compound; symmetry; case; functional; atomic volume [Å3/atom]; measured
cubic zirconium carbide; -; at 2 GPa; MACE-MPA-0 (machine-learned potential); 13; ZrC (Fm-3m) at ambient pressure: volume 12.98 Å³/atom (298 K, diffraction)
rock-salt rubidium iodide; No. 225; -; PBEsol; 49; volume 49.21 Å³/atom (diffraction)
Be1 Cd1 S1 Se1; No. 156; under biaxial strain of -3.6% in the (0001) plane; PET-OMat-S (machine-learned potential); 20; -
Ti-Ag-Ga compound TiAgGa2; No. 187; -; r2SCAN; 16; -
In2SbTe; R-3m; -; r2SCAN; 29; -
RhIr3B; R3m; -; r2SCAN; 13; -
antifluorite magnesium stannide; -; at 1.5 GPa; LDA; 24; Mg2Sn (Fm-3m) at ambient pressure: volume 25.73 Å³/atom (diffraction)
CuPt-ordered In2AsSb; R3m; -; PBE; 33; -